- tetragonal Zr₄BN₂ (P4₁22, #91): r²SCAN shear elastic modulus 114 GPa, Young's modulus (Y) 281 GPa
- triclinic C₁₆H₆Cl₁₄Si₂ (P-1, #2): r2SCAN+rVV10 heat of formation -0.36 eV per atom
- Ge3N4 (P31c), Ge on N's site, site 6c at 0.0 0.68 0.04, in equilibrium with the phases into which the crystal would decompose: r2SCAN with HSE06 band edges (remark: further charges may be stable) formation energy with the Fermi level at midgap 4.42 eV
- monoclinic Na₃TaF₈ (C2/c, #15): r²SCAN cell volume per atom 12.1 Å3/atom [experiment: volume = 12.28 Å³/atom (153 K, diffraction)]
- tetragonal Mn₂Pt₉Bi (P4/mmm, #123): r²SCAN absolute local spin moment on Mn including SOC 4.14 μB, total spin moment (SOC included) 9.67 μB per formula unit
- LiNbO3-type MgTiO₃, Mg(2p) photoemission peak, reference: magnesium, in space group 194: r²SCAN BE relative to the VBM 47.26 eV, core-level binding energy shift -2.24 eV, initial-state term of the binding energy shift ΔEB -4.23 eV, final-state contribution to the core-level shift 1.99 eV
- cubic PtAg₃ (Pm-3m, #221): vdW-DF-cx cell volume per atom 16.4 Å3/atom
- cubic CaMgZnGa (F-43m, #216): r²SCAN Ca 3d PDOS at EF (states/eV/Ca atom) 0.25, Zn 3d PDOS at EF (states/eV/Zn atom) 0.004, Ga 4s PDOS at EF (states/eV/Ga atom) 0.019, Ga 4p PDOS at EF (states/eV/Ga atom) 0.37
- rhombohedral Bi₂MgSe₄ (R-3m, #166): r2SCAN+rVV10 energy above hull (E_hull) 12 meV/atom, cohesive energy of the solid 3.25 eV per atom, ρ 6.74 g/cm³, ΔHf (incl. SOC) -0.646 eV per atom
- monoclinic Ca₂Ag₃Cl₈ (C2/m, #12): r2SCAN+rVV10 occupation n_4d per Ag atom 9.8, VBM-referenced center of mass of the occupied Ag 4d partial DOS -2.15 eV, occupation n_3p per Cl atom 5.6, VBM-referenced center of mass of the occupied Cl 3p partial DOS -2.45 eV
- rhombohedral RbYbO₂ (R-3m, #166): r²SCAN heat of formation -2.71 eV per atom
- orthorhombic La₄SiO₈ (Pnma, #62), point defect C(O), 4c lattice site at (0.34, 0.25, 0.76) in reduced coordinates: HSE (remark: further charges may be stable) transition level ε(-/2-) measured from the VBM 3.55 eV, transition level ε(-/2-) measured down from the CBM 2.15 eV